Simulation summary

- Ca2SnS4 in Cm: r2SCAN+rVV10 volume 24.0 A^3/atom
- Pd3Au2Sb in Cmmm: r²SCAN volume 16.9 A^3/atom
- C14H10S5 in P-1: r2SCAN+rVV10 volume 11.7 A^3/atom
- IrSn in R-3m: PBEsol volume 17.6 A^3/atom [expt.: IrSn (P63/mmc): volume = 19.05 Å³/atom (diffraction)]
- CuBeF5 in C2/c: r²SCAN volume 11.1 A^3/atom
- MoPtAl2 in P4/mmm: rSCAN volume 14.6 A^3/atom
- AgZnScTe3 in R3m: r²SCAN volume 29.1 A^3/atom
- Zr3NbSe8 in P-6m2: GFN1-xTB (tight binding) (remark: doubtful: it relaxed to a cell whose proportions differ from the given one's by over 8%) volume 22.4 A^3/atom
- Hf2Pd9Pt in P4/mmm: r²SCAN volume 15.6 A^3/atom
- BaHBrCl in Pm: PBEsol volume 25.8 A^3/atom
- BeCd3Se4 in I-42m: vdW-DF3-opt2 volume 25.4 A^3/atom
- Y4NiMn3O12 in P-1: r2SCAN+U volume 11.1 A^3/atom